DFT results

r2SCAN run on TaMgLaSrO₆ (001) (P2₁) finished: surface energy per unit area = 1.4 J/m^2
r²SCAN+U and HSE06 run on VP2O7 (P21) finished: high-frequency dielectric constant ε_∞ = 3.34, ionic dielectric constant ε_ion = 7.61, refractive index = 1.83, birefringence Δn = 0.156, optical reflectivity at photon energies below E_g = 0.086, α_e = 13.2 Å³ per formula unit
HSE06 run on 2H-GaSb, Sb self-interstitial (Sbᵢ) finished: (0/+) thermodynamic transition level above the valence band edge = 0.36 eV, (0/+) thermodynamic transition level below the conduction band edge = 0.38 eV, (-/0) thermodynamic transition level above the valence band edge = 0.73 eV, (-/0) thermodynamic transition level below the conduction band edge = 0.01 eV
r²SCAN+rVV10 run on non-crystalline Si–N (58 at.% Si and 42 at.% N, mass density 2.717 g cm⁻³) (remark: a learned potential made the glass) finished: Young's modulus (Y) = 193 GPa, average coordination number Z = 3.58, avg. bond length = 1.935 Å, formation energy = -0.661 eV/atom, hydrostatic stress (compression positive) = -2.5 GPa
r2SCAN run on Sr2In (P-62m) finished: K_0 = 23 GPa
r2SCAN run on intermetallic Ca₂Y₃Pt₂ (C2/m) finished: volume per atom = 28 Å³ per atom
r²SCAN+rVV10 run on intermetallic Ru₃CuAl₄ (Pmmm) (remark: doubtful: it includes the strain energy of another functional's geometry) finished: formation energy per atom = -0.7 eV/atom
r2SCAN run on potassium rhodium iridium sulfide K₄Rh₃IrS₈ (R3̄m) finished: band gap E_g neglecting spin-orbit coupling (r2SCAN) = 1.19 eV
r²SCAN+U+rVV10 run on InMnBrCl₂ (P2₁/m) finished: ΔE to next VB (same spin) = 0.01 eV
r2SCAN run on Cr5P3 (I4/mcm) finished: formation energy per atom = -0.3 eV/atom
PET-MAD-S 1.6 (machine-learned potential) run on zinc mercury telluride ZnHg₄Te₅ (R3m) finished: formation energy per atom = -0.3 eV/atom
r2SCAN run on K2TiH5 (P4/mmm) finished: net magnetization = 0.0 Bohr magnetons per atom
HSE06 run on NiV2O6 (P-1), (110) surface, ending in O over half a plane of O, O, V and V2O2, from the bulk band edges finished: surface ionization potential (IP) = 9.1 eV
HSE06+SOC run on Ca₄CN₄ (Pnma), conduction-band electrons finished: Seebeck coefficient at 900 K and a carrier concentration of 1e+18 cm⁻³ = -563 uV/K, Seebeck coefficient at 900 K and a carrier concentration of 1e+19 cm⁻³ = -366 uV/K, Seebeck coefficient at 900 K and a carrier concentration of 1e+20 cm⁻³ = -180 uV/K, Seebeck coefficient at 900 K and a carrier concentration of 1e+21 cm⁻³ = -52 uV/K
r2SCAN run on EuInF6 (Fm-3m) finished: energy above the convex hull = 68 meV/atom, E_coh = 4.56 eV/atom, mass per unit volume = 3.97 g/cm^3
r2SCAN run on bismuth tantalum oxide BiTaO₄ (Pnna), Ta(4f) photoemission peak, reference: tantalum, in space group 229 finished: core-level-to-VBM binding energy difference = 23.52 eV, BE shift = 1.92 eV, initial-state contribution to the binding energy shift = 0.21 eV, BE shift due to core-hole screening = 1.71 eV
r2SCAN run on YWN3 (P21/m), at 600 K finished: heat-carrier mean free path (median) = 14 nm, median phonon group velocity (heat-carrying modes) = 2.9 km s⁻¹, median phonon scattering time for heat-carrying modes = 5.1 ps
r2SCAN run on InGa5Sb6 (R3), -1% biaxial strain in the (0001) plane finished: lowest optical phonon frequency at Γ (imaginary shown as negative) = 39.24 cm⁻¹
PBEsol+DMFT run on titanium iridium oxide Ti₂IrO₅ (C2/m), (100) facet, 9.6 Å thick finished: maximum long-time d-shell magnetic moment in the paramagnetic phase = 0.000 μ_B, largest instantaneous d-shell moment m_inst = 1.247 μ_B, quasiparticle mass enhancement = 1.002
r²SCAN+rVV10 run on strontium aluminum phosphide Sr₃AlP₃ (Pnma) finished: phonon cut-off frequency ν_max = 400 cm⁻¹, frequency of the uppermost LO branch as q → 0 = 400 cm⁻¹, first moment of the normalized phonon density of states = 189 cm⁻¹, equivalent Debye temperature for the first phonon frequency moment = 362 K, largest gap in the phonon spectrum = 0 cm⁻¹, ZPE = 35.1 meV/atom
PBEsol run on magnesium cadmium zinc sulfide Mg₂CdZn₂S₅ (R3m) finished: lowest optical phonon frequency at Γ (imaginary shown as negative) = 31.84 cm⁻¹
r2SCAN run on lithium tantalum oxide Li₂TaO₃ (Fddd) finished: shortest Ta–O bond length = 1.97 Å, shortest Li–O bond length = 2.00 Å
r2SCAN run on monoclinic HfO₂ (P2₁/c), H-vacancy pair (Hᵢ–V_Hf) (remark: the host may rearrange around v_Hf(-2)) finished: complex binding energy (positive if bound) for V_Hf²⁻ + Hᵢ⁺ → (V_Hf-Hᵢ)⁻ = 2.05 eV
r2SCAN run on nickel aluminum selenide Ni₅AlSe₈ (F4̄3m) finished: on-site magnetic moment m_Al = 0.04 μ_B
BEEF-vdW run on intermetallic YCd₂ (P6/mmm) finished: volume per atom = 25 Å³ per atom; vs measured: YCd2 (P-3m1): volume = 24.09 Å³/atom (diffraction)
r²SCAN+rVV10 run on amorphous As50Sb10Sn10Te30 (remark: a learned potential made the glass) finished: mass density ρ_m = 5.527 g/cm^3, Young's modulus (Y) = 27.0 GPa, average coordination number Z = 2.85, avg. bond length = 2.693 Å, formation energy = 0.0501 eV/atom
r2SCAN run on intermetallic Pt₅AgZn₄ (P4/mmm) finished: C11 = 307 GPa, C12 = 107 GPa, C13 = 167 GPa, C33 = 218 GPa, C44 = 80.2 GPa, C66 = 53.6 GPa
r²SCAN+rVV10 run on Tl4Y3NpSe8 (R-3m) finished: spin splitting between the valence band edges = 0.26 eV, energy separation between the spin-up and spin-down conduction band minima = 0.07 eV
r²SCAN+rVV10 run on Cs₂PoO₃ (P3̄) finished: electron eff. mass (ab plane) = 1.0 m₀, c-axis electron effective mass = 1.7 m₀
r²SCAN+rVV10 with HSE06 band edges run on AlCuP₂Se₆ (R3), vacancy on the P sublattice (V_P), 3a (0, 0, 0.78), allowed μ_i giving the lowest defect ΔH_f finished: formation energy in the -3 charge state with the Fermi level at the valence band maximum = 6.76 eV
PBEsol run on intermetallic TaNi₅ (Cmmm), cell parameters taken from VNi₅ finished: lowest optical phonon frequency at Γ (imaginary shown as negative) = 169.8 cm⁻¹
vdW-DF-cx run on tetragonal SrC2 (I4/mmm) finished: volume per atom = 19 Å³ per atom; vs measured: volume = 19.09 Å³/atom (diffraction)